Calculated properties

tetragonal MnPb2O4 (space group P-421c, No. 114) by B3LYP -> spin magnetic moment of Mn 2.57 μB
NaMnF3 (space group Pnma) by B3LYP -> spin magnetic moment of Mn 4.25 μB
chalcopyrite manganese germanium diarsenide by r2SCAN -> spin magnetic moment of Mn 4.09 μB
B20 MnSi (space group P213) by PBE -> spin magnetic moment of Mn 0.99 μB; vs observed: ordered moment = 0.4 μB (B20, for Mn, approximate, low-temperature helical phase)
hexagonal caesium manganese bromide (space group P63/mmc, No. 194) by BLYP -> spin magnetic moment of Mn 4.40 μB; vs observed: ordered moment = 3.3 μB (for Mn, extrapolated to 0 K, by neutron scattering)
zincblende manganous sulfide by LAK -> spin magnetic moment of Mn 4.24 μB; vs observed: ordered moment = 5 μB (β, zinc blende, for Mn)